1. HoSbBr6 in C2: HSE06 (remark: 4f levels left out) calculated E_gap 3.77 eV
2. Cs2WO2S2 in C2/c, -2.25% biaxial strain in the (001) plane, other dimensions held: DD-RSH-CAM+SOC calculated E_gap 4.97 eV
3. K4Cu2SbAs in Amm2: r2SCAN+rVV10 calculated E_gap 1.28 eV
4. AuAlS2 in R-3m, (11-20) surface, 12.3 Å film: HSE06 calculated E_gap 2.71 eV
5. LuMnO3 in P6_3cm: HSE06 calculated E_gap 2.64 eV [lab value: band gap 1.1 eV (single crystal, onset of optical conductivity)]
6. C4H6O2N2 in P21/c: HSE06 calculated E_gap 5.85 eV
7. TiCoNiCu, (110) surface slab, about 8 Å thick, with aluminum in place of the outermost copper: HSE06 calculated E_gap 0.00 eV
8. NiZn2 in P4/mmm: r²SCAN calculated E_gap 0.00 eV
9. Sr2CN2F2 in P-3m1, +0.5% axial strain in the [1-100] direction: GLLB-SC calculated E_gap 7.33 eV
10. body-centered tetragonal In, +1% axial strain in the [001] direction: HSE06 calculated E_gap 0.00 eV [lab value: unstrained In (I4/mmm): band gap 0 eV (a metal, no gap)]
11. Cs9AlTe2F8 in P-3m1: HSE06 calculated E_gap 2.15 eV
12. HgSnSe in Cmcm: r2SCAN+rVV10 calculated E_gap 0.00 eV